DFT results

According to r²SCAN+rVV10, Cs4Pm3TbSe8 [R-3m] (remark: 4f levels left out) has a calculated band gap of 2.06 eV.
At the r2SCAN meta-GGA level, TaZnAl2 [P4/mmm] shows a mean atomic volume of 15.2 Å³/atom.
According to SevenNet-0 (machine-learned potential), tetra-auricupride (AuCu) has a mean atomic volume of 15.0 Å³/atom. Experimentally, it has a volume of 14.39 Å³/atom (diffraction).
At the HSE06 hybrid DFT level, Sr2CoO4 [P21/c] shows a calculated minimum direct energy gap of 3.03 eV.
According to r²SCAN+rVV10 with HSE06 band edges, cubic TiPtGe (100) on a cubic PbS (100) substrate has a band offset VBM(film) − VBM(substrate) of 0.34 eV.
According to r2SCAN meta-GGA, the Ni-Ru compound NiRu$_2$ [C2/c] has a net magnetic moment μ of 0.07 μB per atom.
At the r2SCAN meta-GGA level, MnRh3 [Pm-3m] shows an E$_{form}$ of -0.22 eV/atom.
At the r²SCAN+rVV10 level, SbF$_3$ [P4/nmm] (remark: has imaginary modes) shows a largest imaginary phonon frequency of -116 cm⁻¹, a maximum phonon wavenumber of 637 cm⁻¹ and a maximum ω$_{LO}$(Γ) of 635 cm⁻¹.
At the r²SCAN+rVV10 level, the potassium cerium neptunium selenide K$_3$Ce$_2$NpSe$_6$ [C2/m] shows a size of the spin moment per cerium atom with spin-orbit interaction included of 1.02 μ_B, a size of the spin moment per neptunium atom with spin-orbit interaction included of 3.57 μ_B and a total spin mag. moment incl. SO coupling of 5.86 μB per formula unit.
According to r²SCAN+rVV10, the cesium silver selenide CsAgSe$_4$ [P2$_1$2$_1$2$_1$] has an occupation n_5p per Cs atom of 6.0, a normalized first moment of the occupied Cs 5p projected density of states about the VBM of -8.20 eV, an occupation n_4d per Ag atom of 9.8, a normalized first moment of the occupied Ag 4d projected density of states about the VBM of -3.46 eV, an occupation n_4p per Se atom of 4.4 and a normalized first moment of the occupied Se 4p projected density of states about the VBM of -2.84 eV.
At the DFT (PBEsol) level, Ca4MnFeN4 [Cm] (remark: not the ground state) shows an enthalpy of mixing ΔH$_{mix}$ from the C2/m end members Ca$_2$FeN$_2$ and Ca$_2$MnN$_2$ of -0.779 meV/atom, a ν (Hill average) of 0.260, a polycrystalline longitudinal sound velocity of 6.356 km/s, a transverse wave speed c$_T$ in a polycrystalline solid of 3.620 km/s and a Debye temperature Θ$_D$ from the average sound velocity of 488.0 K.
According to r2SCAN meta-GGA, the rhodium zinc germanide RhZnGe [I4/mmm] has an average net Bader charge per Rh atom of -0.57 e, an average net Bader charge per Zn atom of 0.24 e and an average net Bader charge per Ge atom of 0.34 e.
According to HSE06 hybrid DFT, the calcium manganese fluoride CaMnF$_4$ [P4/nbm] has a calculated minimum direct energy gap of 6.20 eV.
At the r2SCAN meta-GGA level, the (10$\bar{1}$1) surface plane of calcium gallium nitride CaGa$_2$N$_2$ [P6$_3$/mmc] shows a surface energy σ of 1.37 J/m^2.
According to r2SCAN meta-GGA, the zinc tantalum oxide Zn$_2$Ta$_2$O$_7$ [C2/m] has a mean atomic volume of 13.4 Å³/atom.
At the r²SCAN+rVV10 level, WMo$_3$Te$_2$Se$_6$ [P$\bar{6}$m2] shows an occupation n_5p per Te atom of 4.1, a normalized first moment of the occupied Te 5p projected density of states about the VBM of -3.33 eV, an occupation n_4p per Se atom of 4.2 and a normalized first moment of the occupied Se 4p projected density of states about the VBM of -3.82 eV.
At the DFT (PBEsol) level, the Pt-Al compound Pt$_7$Al$_3$ [C2/m] shows a calculated band gap of 0.00 eV.
At the HSE06 hybrid DFT level, AlB2-type YSi$_2$ shows a mean atomic volume of 19.0 Å³/atom. As measured, YSi2 (P6/mmm) has a volume of 17.71 Å³/atom (diffraction).
According to r²SCAN+rVV10, cubic SrO (100)/tetragonal AgInSe$_2$ (101) has a work per unit area to separate the interface into two free surfaces of 0.485 J/m^2, a d$_{min}$ (film–substrate) of 2.23 Å and an interface dipole Δ of -1.71 eV.
According to r²SCAN+rVV10 with HSE06 band edges, the Pt (111)/ZrSiO$_4$ (100) interface has a Schottky barrier Φ$_n$ of 2.79 eV.
At the rev-vdW-DF2 level, SnSSe [P63mc] (+3% biaxial strain in the (0001) plane, other dimensions held) shows an E$_{strained}$ − E$_{unstrained}$ of 17.28 meV/atom and a ⟨σ$_∥$⟩ (tension positive) of 3.542 GPa.
At the rev-vdW-DF2 level, WSeTe [P$\bar{6}$m2] shows a ΔE relative to the C2/m ordered structure (65% unlike pairs) of 15.80 meV/atom.
According to r²SCAN+rVV10, the potassium silver scandium chloride KAg$_2$ScCl$_6$ [R3] has a mean atomic volume of 25.3 Å³/atom.
At the HSE06 hybrid DFT level, InSn$_3$C$_3$N [Pm] shows a mean atomic volume of 15.8 Å³/atom.